compound; symmetry; system; functional; remark; result; observed
orthorhombic KCuZrTe₂S; Cmcm, No. 63; -; r2SCAN+rVV10; -; "energy above hull (E_hull) 18 meV per atom; E_coh per atom 4.30 eV per atom; density of states at the Fermi level 0.03 per eV per atom; Sommerfeld constant without mass enhancement 0.42 mJ/(mol K²); volumetric mass density 5.19 g/cm^3; heat of formation with spin-orbit effects included -1.107 eV per atom"; -
thiospinel CuTi₂S₄; -; -; DFT (r2SCAN); -; "energy above hull (E_hull) 0.0 meV per atom; E_coh per atom 4.94 eV per atom; density of states at the Fermi level 0.46 per eV per atom; Sommerfeld constant without mass enhancement 7.56 mJ/(mol K²); volumetric mass density 3.84 g/cm^3"; Sommerfeld coefficient 23.87 mJ/(mol K²) (below 10 K, by relaxation calorimetry, on a polycrystal)
delafossite PdCoO2; R-3m; -; PBEsol+DMFT; -; Sommerfeld constant 1.444 mJ/(mol K²); Sommerfeld coefficient 1.28 mJ/(mol K²)
tetragonal CuAu₇Al₂; I4/mmm, No. 139; -; DFT (r2SCAN); -; "energy above hull (E_hull) 36 meV per atom; E_coh per atom 3.69 eV per atom; density of states at the Fermi level 0.31 per eV per atom; Sommerfeld constant without mass enhancement 7.3 mJ/(mol K²); volumetric mass density 14.19 g/cm^3; heat of formation with spin-orbit effects included -0.192 eV per atom"; -
tetragonal Ni₃Pt₄Cu; P4/mmm, No. 123; ε_[001] = +3%, uniaxial; PBEsol+DMFT; -; Sommerfeld constant 54.808 mJ/(mol K²); -
TiTaInC; P-3m1; -; DFT (r2SCAN); -; "energy above hull (E_hull) 24 meV per atom; E_coh per atom 6.31 eV per atom; density of states at the Fermi level 0.31 per eV per atom; Sommerfeld constant without mass enhancement 2.88 mJ/(mol K²); volumetric mass density 9.68 g/cm^3; heat of formation with spin-orbit effects included -0.648 eV per atom"; -
hexagonal titanium monoselenide (TiSe); P-6m2, No. 187; -; PBEsol+DMFT; -; Sommerfeld constant 1.026 mJ/(mol K²); -
tetragonal BaCo₂GeAs; I4mm, No. 107; -; DFT (r2SCAN); -; "energy above hull (E_hull) 90 meV per atom; E_coh per atom 4.13 eV per atom; density of states at the Fermi level 0.50 per eV per atom; Sommerfeld constant without mass enhancement 5.90 mJ/(mol K²); volumetric mass density 6.71 g/cm^3"; -
rhombohedral CdInSbS; R3m, No. 160; -; r2SCAN+rVV10; -; "50 K vibrational entropy 31.6 J/(mol K); 100 K vibrational entropy 70.0 J/(mol K); 200 K vibrational entropy 126.4 J/(mol K); 298 K vibrational entropy 163.6 J/(mol K); 600 K vibrational entropy 231.6 J/(mol K); 1000 K vibrational entropy 282.0 J/(mol K)"; -
cubic MnCo; Pm-3m, No. 221; -; DFT (r2SCAN); -; "energy above hull (E_hull) 71 meV per atom; E_coh per atom 4.10 eV per atom; density of states at the Fermi level 0.74 per eV per atom; Sommerfeld constant without mass enhancement 3.50 mJ/(mol K²); volumetric mass density 8.24 g/cm^3"; -
In2AlSnSe6; C2/c; -; r2SCAN+rVV10; -; "energy above hull (E_hull) 105 meV per atom; E_coh per atom 3.47 eV per atom; density of states at the Fermi level 0.17 per eV per atom; Sommerfeld constant without mass enhancement 4.0 mJ/(mol K²); volumetric mass density 5.17 g/cm^3; heat of formation with spin-orbit effects included -0.598 eV per atom"; -
B2 YRh; -; -; PET-OMAD-S (machine-learned potential); -; "average linear thermal expansion coefficient at 300 K 10.65 ppm/K; Gruneisen gamma at 300 K 1.699; molar heat capacity at constant pressure and 300 K 49.06 J/(mol K); entropy S at T = 298.15 K 78.80 J/(mol K)"; -
hexagonal SrPd₃CuB; P6/mmm, No. 191; -; DFT (r2SCAN); -; "energy above hull (E_hull) 0.0 meV per atom; E_coh per atom 4.52 eV per atom; density of states at the Fermi level 0.23 per eV per atom; Sommerfeld constant without mass enhancement 3.24 mJ/(mol K²); volumetric mass density 8.30 g/cm^3"; -
orthorhombic SrIn₃; Cmcm, No. 63; -; DFT (r2SCAN); -; "energy above hull (E_hull) 37 meV per atom; E_coh per atom 2.70 eV per atom; density of states at the Fermi level 0.44 per eV per atom; Sommerfeld constant without mass enhancement 4.12 mJ/(mol K²); volumetric mass density 6.23 g/cm^3"; -
α-molybdenum ditelluride (MoTe2); -; -; r2SCAN+rVV10, harmonic; -; "max. phonon freq. (r2SCAN) 293 1/cm; r2SCAN vibrational entropy at 298 K 105.6 J/(mol K); wavenumber of the largest-magnitude imaginary phonon at the r2SCAN level including dispersion interactions (negative by convention, 0 if none) 0 1/cm"; standard entropy 115.27 J/(mol K)
Y3Cu7Al2; R-3m; -; DFT (r2SCAN); -; "energy above hull (E_hull) 66 meV per atom; E_coh per atom 4.18 eV per atom; density of states at the Fermi level 0.61 per eV per atom; Sommerfeld constant without mass enhancement 17.3 mJ/(mol K²); volumetric mass density 6.55 g/cm^3"; -
2H-molybdenum diselenide (MoSe2); P6₃/mmc, No. 194; -; r2SCAN+rVV10; -; "50 K vibrational entropy 6.3 J/(mol K); 100 K vibrational entropy 24.3 J/(mol K); 200 K vibrational entropy 60.0 J/(mol K); 298 K vibrational entropy 86.1 J/(mol K); 600 K vibrational entropy 136.2 J/(mol K); 1000 K vibrational entropy 173.7 J/(mol K)"; standard entropy 89.1 J/(mol K) (298.15 K, low-temperature heat capacity)
hexagonal SnNb₃S₆; P6₃/mcm, No. 193; -; DFT (r2SCAN); -; "constant-volume heat capacity at 50 K 44 J/(mol K); constant-volume heat capacity at 100 K 109 J/(mol K); constant-volume heat capacity at 200 K 190 J/(mol K); constant-volume heat capacity at 298 K 219 J/(mol K); constant-volume heat capacity at 600 K 241 J/(mol K); constant-volume heat capacity at 1000 K 246 J/(mol K)"; -
Eu5Si3O12F; P-1; -; DFT (r2SCAN); -; "energy above hull (E_hull) 0.0 meV per atom; E_coh per atom 6.26 eV per atom; density of states at the Fermi level 1.17 per eV per atom; Sommerfeld constant without mass enhancement 58.0 mJ/(mol K²); volumetric mass density 6.24 g/cm^3"; -
tetragonal MoPt₃; P4/mmm, No. 123; -; PBEsol+DMFT; -; Sommerfeld constant 7.944 mJ/(mol K²); -
monoclinic Y₄Mg₃Rh₂; P2/m, No. 10; -; DFT (r2SCAN); -; "energy above hull (E_hull) 21 meV per atom; E_coh per atom 4.07 eV per atom; density of states at the Fermi level 0.75 per eV per atom; Sommerfeld constant without mass enhancement 15.93 mJ/(mol K²); volumetric mass density 4.70 g/cm^3"; -
tetragonal DyCr₄Al₈; I4/mmm, No. 139; -; DFT (r2SCAN); -; "50 K vibrational entropy 14 J/(mol K); 100 K vibrational entropy 75 J/(mol K); 200 K vibrational entropy 216 J/(mol K); 298 K vibrational entropy 325 J/(mol K); 600 K vibrational entropy 538 J/(mol K); 1000 K vibrational entropy 701 J/(mol K)"; -
hexagonal Zr₃Ti₂Al₃; P6₃/mcm, No. 193; -; DFT (r2SCAN); -; "energy above hull (E_hull) 30 meV per atom; E_coh per atom 5.06 eV per atom; density of states at the Fermi level 0.97 per eV per atom; Sommerfeld constant without mass enhancement 18.32 mJ/(mol K²); volumetric mass density 4.86 g/cm^3"; -
Hg2CdSeS2; Cmc21; -; r2SCAN+rVV10; -; "50 K vibrational entropy 69.6 J/(mol K); 100 K vibrational entropy 127.8 J/(mol K); 200 K vibrational entropy 211.2 J/(mol K); 298 K vibrational entropy 266.4 J/(mol K); 600 K vibrational entropy 368.4 J/(mol K); 1000 K vibrational entropy 444.0 J/(mol K)"; -
orthorhombic ordered Sn₀.₂₅Si₀.₇₅; Fmm2, No. 42; -; DFT (r2SCAN); -; "min. optical phonon freq. at Γ (imag. as negative) 107.6 1/cm; average linear thermal expansion coefficient at 300 K 3.242 ppm/K; Gruneisen gamma at 300 K 0.488; molar heat capacity at constant pressure and 300 K 21.26 J/(mol K); entropy S at T = 298.15 K 25.23 J/(mol K)"; -
orthorhombic WPd₂; Immm, No. 71; +3% (001) biaxial strain; PBEsol+DMFT; -; Sommerfeld constant 4.371 mJ/(mol K²); -
amorphous Sn74Hf26 oxide; -; -; r2SCAN+rVV10; a learned potential made the glass; "lattice vibrational entropy at 300 K 2.37 k_B per atom; zero-point energy per atom 68.8 meV per atom"; -
melt-quenched amorphous Zr-doped Al₂O₃ (24 cation % Zr); -; -; r2SCAN+rVV10; a learned potential made the glass; "lattice vibrational entropy at 300 K 1.74 k_B per atom; zero-point energy per atom 85.0 meV per atom"; -
tetragonal TiAgAl₆; P4/mmm, No. 123; -; PBEsol+DMFT; -; Sommerfeld constant 12.784 mJ/(mol K²); -
monoclinic Li2SnO3; C2/c; -; DFT (r2SCAN); -; "50 K vibrational entropy 5.4 J/(mol K); 100 K vibrational entropy 23.4 J/(mol K); 200 K vibrational entropy 69.0 J/(mol K); 298 K vibrational entropy 111.0 J/(mol K); 600 K vibrational entropy 201.6 J/(mol K); 1000 K vibrational entropy 274.8 J/(mol K)"; -
LaMg14Ni; Amm2; -; DFT (r2SCAN); -; "energy above hull (E_hull) 118 meV per atom; E_coh per atom 1.99 eV per atom; density of states at the Fermi level 0.45 per eV per atom; Sommerfeld constant without mass enhancement 17.0 mJ/(mol K²); volumetric mass density 2.43 g/cm^3"; -
monoclinic GaCuO₂; C2/m, No. 12; -; DFT (r2SCAN); -; "average linear thermal expansion coefficient at 300 K 6.234 ppm/K; Gruneisen gamma at 300 K 1.072; molar heat capacity at constant pressure and 300 K 77.08 J/(mol K); entropy S at T = 298.15 K 81.00 J/(mol K)"; GaCuO2 (R-3m): standard entropy 83.3 J/(mol K) (298 K)